Computed values

ordered SrHf0.25Zr0.75O3 (P-1) by DFT (r2SCAN) -> 45 component of the elastic stiffness tensor in Voigt notation 0.0 GPa, 46 component of the elastic stiffness tensor in Voigt notation 0.1 GPa, 56 component of the elastic stiffness tensor in Voigt notation 0.2 GPa
Ga3AlN3P (R3m) by DFT (PBEsol) -> computed VBM–CBM gap 0.2 eV
Ca5Cu2Ag (I4/mcm) by DFT (r2SCAN) -> 450 nm reflectance 63 %, 550 nm reflectance 70 %, 633 nm reflectance 74 %, 650 nm reflectance 74 %
amorphous MgN0.26O0.61 on top of Si3Ge by dielectric-dependent PBE0 (remark: a learned potential made the glass; this method failed its lab check) -> computed Eg (insulator) 3.254 eV
Na2NiPoO6 (P-31c) by r²SCAN+U -> distance to the convex hull 23 meV atom⁻¹, ρ 5.53 g cm⁻³, formation enthalpy with spin-orbit coupling -1.136 eV atom⁻¹
NbRu2CoAl2 (Pmma) by AM05 -> D(E) averaged from about 0.4 eV below to about 0.4 eV above EF 0.391 states/eV per atom, largest single-site spin moment (m_max) 0.000 Bohr magnetons
scheelite calcium wolframate by DFT (LDA) -> atomic volume 12 Å³/atom; vs observed: volume = 13.03 Å³/atom (diffraction)
C-type yttrium sesquioxide, (Al_Y–Al_Y) defect complex by hybrid DFT (HSE06) -> (+/0) defect level above the top of the valence band 1.21 eV, (+/0) defect level below the bottom of the conduction band 4.45 eV, (0/−) defect level above the top of the valence band 5.19 eV, (0/−) defect level below the bottom of the conduction band 0.46 eV
ZrPtGe (P-62m), interstitial He by DFT (r2SCAN) (remark: in a cell of 18 atoms) -> Eb of one added He atom -3.14 eV, volume change on inserting one He atom 7.2 Å3
cubic ScAl3(111) deposited on antifluorite Li2O(111) by r²SCAN+rVV10 with HSE06 band edges (remark: this method failed a lab check: a barrier's change between two metals on one substrate) -> n-type Schottky barrier 2.82 eV, p-type Schottky barrier 3.84 eV
Cd2ZnBeTe4 (Pc) by DFT (PBEsol) -> bulk modulus K 47 GPa
barium hexafluoridoplatinate(IV) (BaPtF6) (R-3) by DFT (r2SCAN) -> 15 component of the elastic stiffness tensor in Voigt notation -1.2 GPa
PrHo3S6 (P21/m), F on S's site, site 2e at 0.48 0.25 0.11 by hybrid DFT (HSE06) (remark: further charges may be stable; 4f levels left out) -> (+/0) defect level above the top of the valence band 1.75 eV, (+/0) defect level below the bottom of the conduction band 0.04 eV
ZnFeVO4 (C2/m) by r²SCAN+U shifted to the HSE06 gap -> refractive index at 589 nm for light polarized along b 2.48, refractive index at 589 nm in a direction 14° from the a axis 2.66, n(589 nm) at 21° from c 2.83
ordered Mg0.8Zn0.2O (C2/m), Li_Zn center by DD-RSH-CAM (remark: further charges may be stable) -> (0/−) defect level above the top of the valence band 1.51 eV, (0/−) defect level below the bottom of the conduction band 5.79 eV
Be2GaPN4 (I-4), no spin by DFT (r2SCAN) -> atomic volume 9 Å³/atom
Ca2PtRuO6 (C2/m) by DFT (r2SCAN) -> cohesion energy calculated with SO coupling 5.13 eV atom⁻¹
Pd3Ge2 (Cmcm) by DFT (r2SCAN) -> imaginary dielectric function ε2 (interband only) at 0.5 eV 53, imaginary dielectric function ε2 (interband only) at 0.75 eV 41, imaginary dielectric function ε2 (interband only) at 1 eV 31, imaginary dielectric function ε2 (interband only) at 1.25 eV 25, imaginary dielectric function ε2 (interband only) at 1.5 eV 20, imaginary dielectric function ε2 (interband only) at 2 eV 18
FeRh2Pt (P4/mmm) by DFT (r2SCAN) -> net magnetization 1.1 μB per atom
AlIn2AuO6 (P-1) by DFT (r2SCAN) (remark: without LO-TO splitting) -> top zone-centre optical mode 696 cm⁻¹
La3Ga2Al (P4/mmm) by DFT (r2SCAN) -> reflectance trough wavelength 610 nm, reflectivity at the dip 57 %
Cu2HfAs2 (P-3m1) by SG4 -> lowest zone-centre optic mode frequency (negative when imaginary) 90.39 cm⁻¹
Ga4AlBP6 (P3m1) by DFT (PBEsol) -> bulk modulus K 92 GPa
La2Rh3IrSn4 (P-4m2) by DFT (r2SCAN) -> iridium 5d occupation number per atom 8.1, occupied Ir 5d band center relative to the Fermi level -2.68 eV, tin 5s occupation number per atom 1.3, occupied Sn 5s band center relative to the Fermi level -7.95 eV, tin 5p occupation number per atom 2.6, occupied Sn 5p band center relative to the Fermi level -3.17 eV